Q: What does PBEsol ΔSCF, scaled to measurement give for the strontium calcium aluminum nitride SrCa2Al2N4 in #5?
A: The estimated position of the lowest-energy 4f–5d absorption of trivalent cerium is 1.93 eV.

Task: estimate the r2SCAN+U ΔSCF, scaled to measurement result for the lithium calcium aluminum nitride LiCaAlN2 in #14.
Answer: estimated position of the lowest-energy 4f–5d absorption of trivalent cerium 1.84 eV

Task: estimate the r2SCAN+U ΔSCF, scaled to measurement result for NaAcN2H2 in #8.
Answer: estimated position of the lowest-energy 4f–5d absorption of trivalent cerium 2.51 eV

Q: What does r2SCAN+U ΔSCF, scaled to measurement give for the barium calcium hydride Ba2CaH6 in #64?
A: The estimated position of the lowest-energy 4f–5d absorption of trivalent cerium is 2.04 eV.